Compound	Space group	Case	measured	Method	Volume [Å³ per atom]
rhombohedral Ba2IrPdGa6	R-3m	-	-	DFT (r2SCAN)	22
BaLa4Cu5O12	P4/m	-	-	r²SCAN+U	13
K3Pr(PO4)2	P21/m	-	-	DFT (r2SCAN)	14
monoclinic PbEuI4	C2/m	-	-	r²SCAN+rVV10	43
tetragonal Sr4Sb2O	I4mm	uniaxial strain ∥ [001]: -1%	-	DFT (r2SCAN)	31
tetragonal Ti2RuNi2Pt5	P4/mmm	-	-	r²SCAN+rVV10	14
Bi4As2Se3	P-3m1	-	-	r²SCAN+rVV10	28
N2S4O2	P-1	-	-	r²SCAN+rVV10	18
tetragonal Zr5Al3	I4/mcm	-	-	DFT (r2SCAN)	21
tetragonal MgLa2CoC	P4/mmm	P = 2 GPa	-	MACE-MPA-0 (machine-learned potential)	21
monoclinic ordered Pd5Mg0.5Zn0.5	C2/m	-	-	DFT (PBEsol)	15
orthorhombic ScTa2C3	Immm	-	-	DFT (r2SCAN)	11
orthorhombic Yb3Pt3TlPb2	Amm2	-	-	DFT (r2SCAN)	23
monoclinic KTlFe2I8	C2/m	-	-	r²SCAN+U+rVV10	42
hexagonal YH3O3	-	-	volume = 8.59 Å³/atom (diffraction)	hybrid DFT (HSE06)	9
LaNiRh	P-6m2	-	-	DFT (r2SCAN)	20
rhombohedral BaCeO3	R-3	-	BaCeO3 (Pnma): volume = 17.01 Å³/atom (diffraction)	DFT (r2SCAN)	19
orthorhombic WNi2Si3	Pmc21	+1.5% (100) biaxial strain	-	DFT (r2SCAN)	13
Mg2Ti3N5	R-3m	-	-	DFT (r2SCAN)	10
orthorhombic TiSnS3	Pnma	-	-	HSE06+D3	20
orthorhombic C14H20CaO2	Fdd2	-	-	r²SCAN+rVV10	9
tetragonal NiPdGaAl	P4mm	-	-	DFT (r2SCAN)	13
tetragonal Y3Zn2Ga	P4/mmm	-	-	DFT (r2SCAN)	23
orthorhombic Nb4P3	Cmcm	-	-	DFT (r2SCAN)	16
MgZn4Se3Te2	Cm	-1% biaxial strain in the (001) plane	-	DFT (PBEsol)	25
La4Ag2InAl	R-3m	-	-	DFT (r2SCAN)	29
triclinic C6H16FeN2O6P2	P-1	-	volume = 9.87 Å³/atom (183 K, diffraction)	r²SCAN+rVV10	9
tetragonal SrMg2Bi2	I4/mmm	+2% (001) biaxial strain	-	hybrid DFT (HSE06)	32
triclinic C6H8N2O3	P-1	-	-	r²SCAN+rVV10	9
orthorhombic PbZrSe3	Amm2	-	-	MACE-MPA-0 (machine-learned potential)	31
LiCu3	Pm-3m	-	-	DFT (r2SCAN)	12
SrNiRuGe2	I-4m2	-	-	DFT (r2SCAN)	19